Simulation summary

We ran PET-OMAD-S+D3(BJ) (machine-learned potential) on a sheet of Zr3TiSe8 (Pmm2) (1 layer) and found that its cleavage energy is 0.75 J/m^2. When thallium(I) metavanadate (TlVO3) (Pbcm) is calculated with HSE06, the computed direct gap E_g^dir is 3.92 eV. When CdCl2-type CdBr2 (R-3m) (+3% uniaxial strain along [11-20]) is calculated with PET-OMat-S+D3(BJ) (machine-learned potential), the strain energy per atom is 2.875 meV atom⁻¹ and the tension-positive uniaxial stress is 1.022 GPa. We ran r²SCAN on B2AsSb (P-4m2) (at 12 GPa) and found that its mean atomic volume is 14.6 Å^3/atom. We ran GGA-PBE on LaRuC (P4/nmm) (spin-unpolarized) and found that its volumetric mass density is 7.09 g/cm3, its cohesion energy is 6.29 eV per atom and its electronic density of states at the Fermi level N(E_F) is 1.05 per eV per atom. When an atomically thin sheet of ordered Mo0.5W0.5S2 (Cm) (N = 3 layers) is calculated with PET-OMat-S+D3(BJ) (machine-learned potential), the cleavage energy is 0.53 J/m^2. When MgGe2 (Cmcm) is calculated with r²SCAN, the total solar absorptance of a smooth, flat surface is 22 %, the localised surface plasmon Q factor (−ε_1/ε_2) for 300 nm light is 1.13, the reflectance at 300 nm is 69 %, the luminous transmittance in daylight (10 nm film) is 19 %, the variation of reflectance R with polarisation at 300 nm is 11 points and the second-highest principal plasma energy divided by the highest is 0.94. We ran r²SCAN on LiTl2GaF6 (Fm-3m) and found that its volumetric mass density is 7.20 g/cm3, its formation energy with respect to competing phases is 10 meV atom⁻¹ and its cohesion energy is 4.00 eV per atom. We ran r²SCAN on NaZn4As3 (R-3m) and found that its shear modulus μ is 30 GPa and its Young's modulus is 75 GPa. We ran r2SCAN+U on molybdic anhydride (MoO3) (P4/nmm) and found that its volumetric mass density is 4.21 g/cm3 and its formation energy with respect to competing phases is 27 meV atom⁻¹. Experimentally, MoO3 (Pnma) has a density of 4.696 g/cm³ (299 K). We ran GGA-PBEsol on CsCl-type PdIn (remark: without LO-TO splitting) and found that its ω_max(Γ) is 146 1/cm. When dinickel silicide (Ni2Si) (I4/mmm) is calculated with GGA-PBE, the density of states within about 0.2 eV of the Fermi energy is 0.407 states/eV per atom and the average Fermi velocity is 6.487 10⁵ m/s. When Co(ClO2)(ClO4)Cl (P-1) is calculated with r2SCAN+U, the computed direct gap E_g^dir is 1.04 eV. We ran r²SCAN on PdHg (Pm-3m) and found that its magnetic moment is 0.00 Bohr magnetons per atom. When MoWAl6 (P4/mmm) is calculated with SevenNet-l3i5 (machine-learned potential), the lowest zone-centre optic mode frequency (negative when imaginary) is 99.96 1/cm. We ran HSE06 on barium tellurite (BaTeO3) (R3m) and found that its computed direct gap E_g^dir is 2.90 eV. Measurements on BaTeO3 (P21/m) find a smallest direct gap of 3.8 eV (powder, diffuse reflectance).